Simulation summary

Experiment gives unstrained CCsFO3Pb (P-6m2) a highest zone-centre phonon of 1407 cm⁻¹ (vibrational spectroscopy). CCsFO3Pb (No. 187) (biaxially strained by +1.5% in the (0001) plane, cell otherwise fixed) was studied in GGA-PBEsol (remark: without LO-TO splitting), where its ω_max(Γ) equals 1401 cm⁻¹. Within r²SCAN, Zr2NbGe6 (C222) is found to have a CIELAB lightness of 80, a CIELAB a* of 0.00, a b* value of -1 and a C* of 1. F6GaKSn (No. 149) was studied in HSE06+BSE, where its binding energy of the first direct exciton equals 1.059 eV, its excitation energy of the lowest-lying bright excitonic state equals 4.197 eV and its n_BSE(589 nm) equals 1.770. Within r²SCAN+rVV10, K2Mg3Cl8 (C2/m) is found to have a conduction-band effective mass along b of 0.42 m_0, an effective mass of electrons normal to the (100) plane of 0.43 m_0 and an effective electron mass in the c direction of 0.47 m_0. Rb6Sn5I6F10 (C2/m) was studied in r²SCAN+rVV10, where its C44 equals 6.3 GPa, its C55 equals 10.4 GPa, its C66 equals 10.6 GPa, its C15 equals -8.6 GPa, its C25 equals -0.5 GPa and its C35 equals 0.8 GPa. Within r²SCAN, Cr7Mn (No. 166) is found to have a cell volume per atom of 13.2 Å³/atom. Within HSE, Li_{Mg} in HgMgSe2 (No. 115) is found to have a (+/−) charge transition level above the VBM of 0.42 eV and a (+/−) charge transition level below the CBM of 1.09 eV. Within r²SCAN, AsGeRu2Sr (No. 107) is found to have a distance between the nearest ruthenium and arsenic atoms of 2.42 Å, a distance between the nearest ruthenium and germanium atoms of 2.43 Å and a distance between the nearest strontium and arsenic atoms of 3.35 Å. Within PBEsol+DMFT, Al7CoTa2Ti2 (No. 44) is found to have a largest paramagnetic-state d-shell local moment at long times of 0.450 Bohr magnetons, a max. instantaneous d moment of 1.633 Bohr magnetons and a mass enhancement m*/m of 1.303. Within r²SCAN+U, F4NiSn (No. 2) is found to have an effective mass of electrons at an angle of 15° to [110] of 1.1 m_0, an effective mass of electrons at an angle of 12° to [1−10] of 2.8 m_0 and an electron effective mass at 6° from the normal to the ab plane of 16 m_0. Al2MnZr (No. 63) was studied in r²SCAN, where its imaginary dielectric function ε2 (interband only) at 0.5 eV equals 27, its imaginary dielectric function ε2 (interband only) at 0.75 eV equals 26, its imaginary dielectric function ε2 (interband only) at 1 eV equals 30, its imaginary dielectric function ε2 (interband only) at 1.25 eV equals 32, its imaginary dielectric function ε2 (interband only) at 1.5 eV equals 30 and its imaginary dielectric function ε2 (interband only) at 2 eV equals 23. Within r²SCAN+SOC, Ag4Co3IrTe8 (No. 166) is found to have a density of electronic states g(E) within roughly 0.4 eV on either side of the Fermi level of 0.301 states/eV per atom. Mobile holes (h⁺) in Bi2Se7Sn4 (No. 12) was studied in r²SCAN + spin-orbit coupling (remark: The undoped crystal's own electrons and holes change the coefficient by 10 μV/K or more up to 10²⁰ per cm³ at 300 K, up to 10²⁰ at 600 K and up to 10²¹ at 900 K, and the second set's often at heavier doping and lower temperature too. Those values, of which some even have their sign reversed, hang on the overlap, and on giving electrons and holes the same relaxation time. r2SCAN can close a real gap. HSE06 gives these bands no gap), where its peak thermoelectric power factor per relaxation time at room temperature equals 8.8 ×10¹⁰ W/(m K² s), its peak thermoelectric power factor per relaxation time at 600 K equals 8.7 ×10¹⁰ W/(m K² s) and its peak thermoelectric power factor per relaxation time at 900 K equals 13 ×10¹⁰ W/(m K² s). Within GGA-PBEsol, NbMoN2 (R-3m) (at 9 GPa) is found to have a density of electronic states g(E) within roughly 0.2 eV on either side of the Fermi level of 0.616 states/eV per atom and an average vF of 5.713 10⁵ m/s. Within r²SCAN, AuBi3O6 (No. 10) is found to have a band gap Eg neglecting spin-orbit coupling (r2SCAN) of 1.47 eV. Within r²SCAN, AlTaTiW (No. 99) is found to have a density of electronic states g(E) within roughly 0.4 eV on either side of the Fermi level of 0.527 states/eV per atom and an ω_max(Γ) of the simulation cell of 334.4 cm⁻¹. Within GGA-PBEsol, CdMg3O4 (No. 187) is found to have a shear modulus (VRH average) of 41.87 GPa, a Young's modulus E in the Hill approximation of 113.0 GPa, a C11 of 165.3 GPa, a C12 of 127.4 GPa and a C13 of 82.87 GPa. Sc2ZrN2 (Immm) was studied in r²SCAN, where its unscreened Drude plasma frequency ħω_p equals 4.09 eV, its minimum unscreened plasma energy over polarizations equals 2.33 eV, its lowest plasmon energy equals 13.82 eV, its plasmonic FOM (−Re ε/Im ε) at 633 nm equals 0.16, its solar-weighted absorptance of an optically thick sample equals 49 % and its visible light transmission (VLT) through a 10 nm film equals 41 %. Within r²SCAN+SOC, YAuIn5 (P4/mmm) is found to have a formation enthalpy of -0.38 eV per atom. Within r²SCAN+rVV10, R-3 Pd20Te7(11-20) on Fd-3m NdPt2(100) is found to have an ideal work of separation of 3.16 J/m^2, a shortest interatomic distance across the interface of 2.59 Å and a contact potential of 2.42 eV. Pt2Ta (No. 63) was studied in r²SCAN, where its CIELAB lightness equals 76, its CIELAB a* equals -1, its b* value equals -1 and its C* equals 2. B3LaMgO7 (No. 67) was studied in r²SCAN, where its frequency of the strongest IR mode equals 1192 cm⁻¹, its band strength A of the most intense IR absorption equals 2814 km/mol, its sum of IR intensities equals 11194 km/mol and its highest polar longitudinal optical phonon frequency equals 1357 cm⁻¹. In experiments on O5V2 (Pmmn), the electronic permittivity is 4 and the refractive index is 2.42. high-pressure delta-O5V2 was studied in HSE, where its high-frequency dielectric constant equals 6.84, its optical refractive index equals 2.62, its Δn equals 0.695, its R (below Eg) equals 0.200 and its αe equals 11.3 Å³ per formula unit. When Na2O11Ta4 (R-3c) is measured, the smallest direct gap is 4.5 eV (powder, UV-vis diffuse reflectance). Within B3LYP, Na2O11Ta4 (No. 167) is found to have a calculated minimum direct band gap of 5.40 eV. Within HSE, Mo_{Ta} in B-O5Ta2 is found to have a (+/0) charge transition level above the VBM of 2.84 eV, a donor ionization energy (+/0) of 1.86 eV, an acceptor ionization energy (0/−) of 3.43 eV, a (0/−) charge transition level below the CBM of 1.27 eV, a (−/2−) charge transition level above the VBM of 3.61 eV and a (−/2−) charge transition level below the CBM of 1.09 eV. PtSi(011) (Pnma)/RbSmSe2(0001) (R-3m), lattice match 2 was studied in r²SCAN+rVV10, where its shortest interatomic distance across the interface equals 3.33 Å and its interface dipole potential equals 3.01 eV. Iridium-193 Mössbauer spectra of IrTi6Zn (No. 38) was studied in r²SCAN, where its isomeric shift of iridium referred to Ir metal equals 1.99 mm/s. the Au2Bi2Ca3(010) surface (No. 65) (Ca termination above Au) was studied in r²SCAN+rVV10, where its E_vac − EF equals 2.91 eV. FrGeH3 (No. 31) was studied in r²SCAN + spin-orbit coupling, where its r2SCAN band gap with spin-orbit coupling equals 2.21 eV. MgPdAu (Cm) was studied in r²SCAN, where its elastic shear modulus equals 48.4 GPa, its Young's modulus equals 128 GPa, its Poisson ratio equals 0.33, its density equals 11.2 g/cm³, its K equals 125 GPa and its universal elastic anisotropy index equals 0.79. Dy on Cu's site in CuZn2AlS4 (I-42m) was studied in r²SCAN with HSE06 band edges (remark: further charges may be stable), where its zero-phonon line energy E_ZPL for capture of a hole by the defect with charge 0 equals 2.19 eV, its dFC (hole capture, initial charge state 0) equals 0.92 eV, its ⟨ħω⟩ (h⁺ capture, initial q = 0) equals 26 meV, its classical activation barrier to radiationless hole capture at a centre of charge 0 equals 0.44 eV, its vertical emission energy for radiative hole capture by the 0 state equals 1.27 eV and its photoluminescence linewidth at room temperature for recombination of a valence-band hole with the defect in charge state 0 equals 0.53 eV. Within HSE, V_{Ga} in AsGa (remark: v_Ga can rearrange into a lower defect; shallow levels aren't counted) is found to have a most positive stable charge state of 0 e and a most negative thermodynamically stable charge state of -3 e.